DFT results

According to r2SCAN, PrCo2B2 [I4/mmm] has an electron–phonon coupling constant λ of 0.31, a relative contribution of the three lowest phonon branches to λ of 41 %, a superconducting transition temperature neglecting 4f magnetic moments of 0.00 K, an anisotropic-gap critical temperature with the 4f electrons treated as non-magnetic of 0.00 K, a γ (with electron-phonon mass enhancement) of 5.8 mJ/(K² mol of formula units) and a N(E_F) for both spins of 0.38 per eV per atom.
At the r2SCAN level, Fe2La5B6 [R-3m, rhombohedral] (remark: metallic, and in good metals electrons carry most of the heat) shows a Pugh's ductility index (B/G) of 1.09, a v_l of 4.52 km/s, a S-wave velocity V_S of 2.91 km/s, an average sound velocity of 3.19 km/s, a Debye temperature T_D of 366 K and a κ_L,min of 0.85 W m⁻¹ K⁻¹.
According to r2SCAN, Nb3Te2 [P2_1/m, monoclinic] has a mean net atomic charge of Nb from Bader analysis of 0.57 e and a mean net atomic charge of Te from Bader analysis of -0.85 e.
At the r²SCAN+D3(BJ) level, Hf2WSSe5 [Cm, monoclinic] shows a ΔH_f of -1.14 eV atom⁻¹.
According to r2SCAN, TiIn2CaO6 [R3, rhombohedral] has an electron polaron coupling constant α of 1.51, an electron-polaron binding energy E_b of 116 meV, an electron polaron mass of 0.63 m₀ and an averaged LO-phonon energy E_LO of 75 meV.
At the r2SCAN level, Pt5NbTi4 [P4/mmm, tetragonal] shows a CIE 1976 lightness of 80, a CIELAB a* (+ red, − green) of 0.00, a CIELAB b* of 7 and a CIELAB chroma C* of 7.
According to r2SCAN, CuCoSc4 [P4/mmm, tetragonal] has a largest on-site spin moment (sphere-integrated) of 1.40 μB.
At the PET-MAD-S 1.6 (machine-learned potential) level, IrMo3Zr2 [R-3m, rhombohedral] shows a lowest zone-center optical phonon frequency (negative if imaginary) of 87.27 1/cm.
According to r2SCAN, ZnCdSi2P4 [I-4, tetragonal] (at a temperature of 600 K) has a median mean free path Λ of thermal energy carriers of 160 nm, a median group speed of heat-conducting phonon modes of 3.1 km/s and a median phonon scattering time for heat-carrying modes of 41 ps.
According to SOGGA, PtRuZrSc [F-43m, cubic] has a lowest zone-center optical phonon frequency (negative if imaginary) of 115.3 1/cm.
At the HSE03 level, a (100)-oriented surface of Ga3In2AsSb4 [Imm2, orthorhombic] (slab thickness = 4.4 Å) (remark: doubtful: it includes the strain energy of another functional's geometry) shows a surface energy of 0.37 J/m^2.
At the HSE06 + spin-orbit coupling level, hole-type charge carriers in hexagonal Al2CaO4 shows a peak τ-scaled power factor σS²/τ at room temperature of 5.5 ×10¹⁰ W/(m K² s).
At the HSE06 level, Ta2NiS5 [Cmcm] shows a calculated smallest direct gap of 0.56 eV. Experimentally, it has a band gap of 0.3 eV (single crystal, 15 K, electronic Raman scattering).
At the PBEsol level, a neutral W-on-Ta antisite (site 2 of 3) in Ta5W3 [P4/mmm] (32-atom cell, Ta-rich) shows a defect formation energy of 0.09 eV.
According to r²SCAN+rVV10, MnBeCsSe3 [Cmcm, orthorhombic] has a plasma frequency of 1.92 eV, an rms electron group velocity at E_F of 3.07 ×10⁵ m/s, a bulk resistivity × electron mean free path of 48.9 ×10⁻¹⁶ Ω m², a smallest principal plasma frequency of 0.47 eV, a largest principal plasma frequency of 2.50 eV and a ρ × λ (best axis) of 31.7 ×10⁻¹⁶ Ω m².
According to r2SCAN, Al3CuScY2Ge2 [Amm2, orthorhombic] has a shear modulus of 58.7 GPa, a Young's modulus (Y) of 145 GPa, a Poisson ratio of 0.24, a density ρ of 5.03 g/cc, a bulk modulus −V(∂P/∂V) of 92.0 GPa and a universal anisotropy index A^U of 0.55.